First-principles data

With r2SCAN+rVV10, we obtain for Cs$_{3}$Sb$_{2}$I$_{9}$ (P6$_{3}$/mmc) (remark: without LO-TO splitting) a top optical phonon of 173 cm⁻¹. Experimentally, Cs3Sb2I9 (layered polymorph, P-3m1) has a highest zone-centre phonon of 166.3 cm⁻¹ (powder, 300 K, Raman spectroscopy).